{"formula": "Na(111) grown on BaCu2O2(100)", "xc": "r2SCAN+rVV10", "shortest distance across [Å]": 2.20, "interface dipole [eV]": 0.371}
{"formula": "cubic RhPTe", "sg": "P213", "case": "temperature: 600, bands: hse06, carriers: electrons, doping: 21", "xc": "perturbation theory (r2SCAN)", "electronic permittivity, as AMSET was given it": 20.2}
{"formula": "trigonal Ir2AlO6", "sg": "P321", "xc": "r2SCAN meta-GGA", "calculated band gap [eV]": 0.0}
{"formula": "monoclinic PmNd2Rb3S6", "sg": "C2/m", "xc": "r2SCAN+rVV10", "distance to the next valence band [eV]": 0.00}
{"formula": "rhombohedral La3P2", "sg": "R-3m", "xc": "r2SCAN+rVV10", "states at the Fermi level [per eV per atom]": 0.36}
{"formula": "orthorhombic SnRuSc", "sg": "Cmcm", "xc": "r2SCAN meta-GGA", "absorption of a small sphere in water (400 to 700 nm) [μm²/μm³]": 12, "absorption of a small sphere in water (700 to 1350 nm) [μm²/μm³]": 5.1}
{"formula": "cubic WTaK2O6", "sg": "Fm-3m", "xc": "r2SCAN meta-GGA", "least plasma energy over polarisations [eV]": 4.09, "ratio of the second-greatest to the greatest of the three principal plasma energies": 1, "share of sunlight that a flat surface absorbs [%]": 47, "transmittance of daylight through a film 10 nm thick [%]": 98, "plasmonic quality −ε1/ε2 at 633 nm": 0.00, "reflectance at 633 nm [%]": 9}
{"formula": "(100)-oriented monoclinic AlPt5 surface", "sg": "C2/m", "case": "film thickness 11.5 Å", "xc": "r2SCAN meta-GGA", "calculated band gap [eV]": 0.0}
{"formula": "TiB", "sg": "Pnma", "xc": "HSE06 hybrid DFT", "volume [Å³/atom]": 10, "experimental value": "volume = 10.67 Å³/atom (diffraction)"}
{"formula": "monoclinic GaFeKF6", "sg": "C2/c", "xc": "r2SCAN+U", "mean electron effective mass [m_e]": 0.60}
{"formula": "(0001)-oriented trigonal Cu2YbLiP2 surface", "sg": "P-3m1", "case": "top layer a half layer of Li, then Cu", "xc": "r2SCAN meta-GGA", "tensile surface stress averaged over directions [N/m]": 0.9}
{"formula": "Y6In3Al", "sg": "P21/m", "xc": "r2SCAN meta-GGA", "electrons per atom (filled shells, Y 4d)": 2.1, "band centre from the Fermi level (filled shells, Y 4d) [eV]": -1.57, "electrons per atom (filled shells, In 5s)": 1.2, "band centre from the Fermi level (filled shells, In 5s) [eV]": -5.79, "electrons per atom (filled shells, In 5p)": 2.3, "band centre from the Fermi level (filled shells, In 5p) [eV]": -1.92}